First-principles data

Within HSE06, tetragonal BaWO$_{4}$ is found to have a theoretical energy gap of 6.42 eV. Within r²SCAN, RbBe2F5 (space group P321) is found to have a V/N of 14.5 Å³/atom. As measured, RbBe2F5 (P1) has a volume of 14.31 Å³/atom (diffraction). Within r2SCAN+U, orthorhombic MnCrCl$_{4}$ (space group Fdd2, no. 43) is found to have a net magnetization of 0.67 μB/atom. ZnSiN2 (space group R3m) (-1.5% biaxial strain in the (0001) plane) was studied in revPBE+D3(BJ), where its V/N equals 10.2 Å³/atom.